DFT results

When Na1 P2 Rb1 Zn2 [#51] is calculated with r²SCAN+rVV10, the energy of formation is -0.5 eV/atom.
When As2 Cs4 Zn1 [#166] is calculated with r²SCAN+rVV10, the computed least direct gap is 1.32 eV.
When VAs (vanadium arsenide) [#63] is calculated with r2SCAN, the largest atomic moment is 1.56 μB, the magnetisation is 0.00 T and the size of the spin polarisation at Fermi level is 0.0 %.
We ran PBE on L12 MnPt₃ [#221] and found that its energy of formation is -0.3 eV/atom.
When AlB2-type titanium diboride [#191] is calculated with PBE, the volume is 9 Å³/atom. In the lab, it shows a volume of 8.59 Å³/atom (diffraction).
We ran r2SCAN on Br7 Cr3 Te1 [#156] and found that its computed band gap is 1.6 eV.
We ran HSE06 on Ga1 In1 Te2 [#160] and found that its computed least direct gap is 0.72 eV.
When a P-on-S substitution (next to 3 Hf) in Hf1 S2 Se2 Ti1 [#156] (1 out of 8) is calculated with rVV10, the computed gap between filled and empty levels is 0.000 eV.
We ran r²SCAN+U on Hg2FeWO6 [P-1] and found that its density is 8.69 g/cm³ and its energy above competing phases is 114 meV/atom.
We ran SCAN on wurtzite boron phosphide (+1.6% equibiaxial strain in (112̄0)) and found that its hole mass (harmonic mean over directions) is 0.355 m_e, its energy relative to the unstrained cell is 7.545 meV/atom and its mean in-plane stress, positive in tension is 7.162 GPa.
We ran PBE+D3(BJ) on a sheet of Pt1 Se2 Te2 Zr1 [#6] (2-layer stack) and found that its cleavage energy is 0.6 J/m2.
When Hg2 In1 O6 Ta1 [#14] is calculated with HSE06, the computed least direct gap is 2.21 eV, the density is 10.44 g/cm³ and the energy above competing phases is 101 meV/atom.
When Br1 Cl1 Tl2 [#166] is calculated with DD-RSH-CAM with spin-orbit coupling, the computed band gap is 3.3 eV.
When Ca2 In1 Pd2 [#15] is calculated with r2SCAN, the share of sunlight that a flat surface absorbs is 36 %, the plasmonic quality −ε1/ε2 at 633 nm is 0.66, the reflectance at 633 nm is 65 % and the transmittance of daylight through a film 10 nm thick is 38 %.
We ran r²SCAN+rVV10 on brannerite-type zinc metavanadate and found that its lowest optical vibration at Γ is 78 cm⁻¹ and its highest vibration at Γ, with the longitudinal shift is 976 cm⁻¹.
We ran r²SCAN+U on F2 O9 V4 [#107] and found that its density is 2.63 g/cm³ and its energy above competing phases is 55 meV/atom.
We ran r²SCAN+rVV10 on Ni1 Sc1 [#221] (under 8 GPa) and found that its density of states within about 0.2 eV of the Fermi level is 0.583 states/eV per atom and its mean Fermi velocity is 6.733 10⁵ m/s.
When Li17 Sr2 [#166] is calculated with r2SCAN, the energy of formation is 0.0 eV/atom.
We ran LDA on Sn1 Ti1 Y1 [#129] (in the unit cell of YTiGe) and found that its density of states within about 0.2 eV of the Fermi level is 1.096 states/eV per atom.
When CuScO₂ (copper scandium oxide) [#166] (in the unit cell of CuGaO₂) is calculated with PBEsol, the mean distance to the nearest neighbour is 1.842 Å and the mean distance from the Sc site to its 6 nearest neighbours is 2.026 Å.
When Al2AsSb [P-4m2] (-2% biaxial strain in the (001) plane) is calculated with PBEsol+SOC, the lowest optical phonon at the zone centre (negative if imaginary) is 70.07 cm⁻¹.
We ran HSE06 on Sc3RhO6 [R-3] and found that its computed band gap is 3.9 eV.
When In2 Se2 Te1 [#109] (gap: own, wavelength: 589, thickness: 500) is calculated with PBEsol, the birefringence at 589 nm is 0.116.
When Mn(IO₃)₂ (manganese(II) iodate) [#4] is calculated with r2SCAN, the largest altermagnetic splitting is 0.13 eV, the mean altermagnetic splitting is 0.033 eV and the lead of the best altermagnetic order over the best other is 1.6 meV per magnetic atom.
We ran r2SCAN on As2 Cr1 O7 [#5] (element: Li) and found that its mean binding energy of Li in the voids is 4.73 eV per atom, its mean voltage on filling with Li is 4.73 V, its swelling on filling with Li is 4.9 %, its Li atoms taken up per formula unit is 1 and its energy above rivals once filled with Li is -13 meV per atom.
When CaSiP2 [I-42d] is calculated with r2SCAN, the computed least direct gap is 1.84 eV.
When K₂SO₄ (potassium sulfate) [#164] is calculated with r²SCAN+rVV10, the bulk modulus is 35 GPa.
We ran r²SCAN+rVV10 on CsCl-type rubidium iodide [#221] and found that its energy of formation is -1.7 eV/atom. In the lab, RbI (Fm-3m) shows a formation enthalpy of -328.7 kJ/mol, or -1.703 eV/atom (298 K).
We ran r²SCAN+D4 on Al1 C4 N8 Nb1 [#13] and found that its lowest optical vibration is 88 cm⁻¹, its highest vibration at Γ, with the longitudinal shift is 2303 cm⁻¹, its total width of the hyperbolic ranges is 506 cm⁻¹ and its lowest polar vibration is 225 cm⁻¹.
We ran r2SCAN on Be2 La1 N2 [#127] and found that its energy of formation is -1.3 eV/atom.
When double perovskite strontium copper tungstate is calculated with r2SCAN, the density is 6.94 g/cm³.
We ran BLYP on C1 N1 Nb1 Ta1 [#156] and found that its volume is 12 Å³/atom.